SnCoY (Pnma)
functional: r²SCAN
largest spin moment within a sphere: 1.64 μB
mean spin splitting in the top 1 eV of filled states: 0.048 eV
mean spin splitting in the bottom 1 eV of empty states: 0.063 eV
largest spin polarisation of a current: 8 %
best other order less best altermagnet: 12 meV per magnetic atom

GaCo4Sc4 (C2/m)
functional: r²SCAN
largest spin moment within a sphere: 1.19 μB

U2NaO2Br6 (Immm)
functional: r²SCAN+rVV10
largest spin moment within a sphere: 1.27 μB

NiCaP2O7 (P-1)
functional: r²SCAN+U
largest spin moment within a sphere: 1.74 μB

Cs2Mn3S4 (Ibam)
functional: r²SCAN+rVV10
largest spin moment within a sphere: 4.10 μB

MoTiF6 (C2/m)
functional: r²SCAN+U
largest spin moment within a sphere: 1.73 μB

CdMnIn2Cl6 (R-3)
functional: r²SCAN+U+rVV10
largest spin moment within a sphere: 4.46 μB

MAB phase Mn2AlB2 (Cmmm)
functional: r²SCAN
largest spin moment within a sphere: 2.39 μB
lab value: ordered moment 0.71 μB (for Mn, at 1.6 K, by neutron diffraction)

NiCo7P4 (Pm)
functional: r²SCAN
largest spin moment within a sphere: 1.34 μB

Cu2MnGeTe4 (I-42m)
functional: r²SCAN+rVV10
largest spin moment within a sphere: 4.32 μB

TcNaCsCl6 (P-31c)
functional: r²SCAN+rVV10
largest spin moment within a sphere: 2.07 μB

MoRb2OBr5 (I4mm)
functional: r²SCAN+U+rVV10
largest spin moment within a sphere: 0.43 μB

Li2MnVP2O8 (P2_1/m)
functional: r²SCAN+U
largest spin moment within a sphere: 4.24 μB

MgCuO2 (I4_1/amd)
functional: r²SCAN+U
largest spin moment within a sphere: 0.62 μB

NpFe2Ba3O9 (P-3m1)
functional: r²SCAN+U
largest spin moment within a sphere: 3.87 μB

Co8IrS8 (Fm-3m)
functional: r²SCAN
largest spin moment within a sphere: 0.43 μB

weberite-type TaGd3O7 (C222_1)
functional: r²SCAN
largest spin moment within a sphere: 6.87 μB
mean spin splitting in the top 1 eV of filled states: 0.011 eV
mean spin splitting in the bottom 1 eV of empty states: 0.007 eV
best other order less best altermagnet: 0.1 meV per magnetic atom

MgZnV4O10 (Amm2)
functional: r²SCAN+U
largest spin moment within a sphere: 0.72 μB
mean spin splitting in the top 1 eV of filled states: 0.001 eV
mean spin splitting in the bottom 1 eV of empty states: 0.003 eV
best other order less best altermagnet: 0.5 meV per magnetic atom

ScNiCsF6 (Imma)
functional: r²SCAN+U
largest spin moment within a sphere: 1.75 μB
best other order less best altermagnet: -0.2 meV per magnetic atom

Sc3CoNa3O8 (R-3m)
functional: r²SCAN+U
largest spin moment within a sphere: 1.15 μB

Y4MnZn (P-1)
functional: r²SCAN
largest spin moment within a sphere: 3.78 μB

Y2CoPt3Si4 (P-4m2)
functional: r²SCAN
largest spin moment within a sphere: 1.27 μB

Al4PtCo3 (P4/mmm)
functional: r²SCAN
largest spin moment within a sphere: 0.88 μB

MnCs2P4O12 (P2_1/c)
functional: r²SCAN+U
largest spin moment within a sphere: 4.32 μB
best other order less best altermagnet: -1.0 meV per magnetic atom